First-principles data

GGA-PBEsol predicts that Hf3Pt2Ni (P21/m) has a cell volume per atom of 17.5 Å³ per atom.
r²SCAN predicts that La$_{6}$Ga$_{11}$TaO$_{28}$ (#5) has a cell volume per atom of 13.1 Å³ per atom.
PET-MAD-S 1.6 (machine-learned potential) gives famatinite (Cu$_{3}$SbS$_{4}$) (+1.6% uniaxial strain along [110]) a cell volume per atom of 19.5 Å³ per atom. Experiment gives unstrained Cu3SbS4 (I-42m) a volume of 19.49 Å³/atom (diffraction).
r²SCAN gives yttrium hexaboride (#221) a cell volume per atom of 9.8 Å³ per atom.
r2SCAN+U gives GaWMoO$_{6}$ (#7) a cell volume per atom of 10.9 Å³ per atom.
r²SCAN gives Sc$_{2}$IrGa (#123) a cell volume per atom of 17.5 Å³ per atom.
GGA-PBEsol predicts that SrGeNb$_{2}$O$_{8}$ (#12) has a cell volume per atom of 15.0 Å³ per atom.
r2SCAN+U predicts that Na$_{3}$Fe(SO$_{4}$)$_{3}$ (#148) has a cell volume per atom of 12.4 Å³ per atom.
mBEEF gives Ba2CdSeO6 (Fm-3m) a cell volume per atom of 13.9 Å³ per atom.
r2SCAN+rVV10 gives ordered Cs$_{0.125}$Rb$_{0.5}$K$_{0.375}$I (#166) a cell volume per atom of 47.6 Å³ per atom.
GAM predicts that CaCu2Ga3 (P6/mmm) has a cell volume per atom of 17.5 Å³ per atom.
r2SCAN+U gives vanadium(III) oxide (#73) a cell volume per atom of 10.4 Å³ per atom. Experiment gives V2O3 (R-3c) a volume of 9.88 Å³/atom (diffraction).
r2SCAN+rVV10 gives FrLiMgTe$_{2}$ (#119) a cell volume per atom of 33.9 Å³ per atom.
SCAN predicts that TiHfCAs (P-6m2) has a cell volume per atom of 14.3 Å³ per atom.
r2SCAN+rVV10 predicts that Tl$_{2}$MnSiS$_{4}$ (#15) has a cell volume per atom of 25.0 Å³ per atom.
r²SCAN predicts that PdCrPaO$_{6}$ (#163) has a cell volume per atom of 11.6 Å³ per atom.
PBEsol+D3 gives indium disilicate (#12) a cell volume per atom of 12.0 Å³ per atom. In the lab, it shows a volume of 11.89 Å³/atom (300 K, diffraction).
r2SCAN-L gives Mg2GeSe4 (Pnma) a cell volume per atom of 23.8 Å³ per atom.
SevenNet-l3i5 (machine-learned potential) gives Ba$_{2}$ZnO$_{2}$Cl$_{2}$ (#12) a cell volume per atom of 24.6 Å³ per atom.
r2SCAN+rVV10 predicts that RhSiSb (#12) has a cell volume per atom of 19.0 Å³ per atom.
DFT-LDA gives ZnGeH$_{6}$ (#148) a cell volume per atom of 10.0 Å³ per atom.
r²SCAN predicts that SrInRhO$_{4}$ (#186) has a cell volume per atom of 13.4 Å³ per atom.
r²SCAN predicts that ordered HgSe$_{0.25}$Te$_{0.75}$ (#156) has a cell volume per atom of 34.1 Å³ per atom.
r2SCAN+rVV10 gives (H$_{3}$O)(HF)F (#14) a cell volume per atom of 7.6 Å³ per atom. Experiment gives it a volume of 8.41 Å³/atom (diffraction).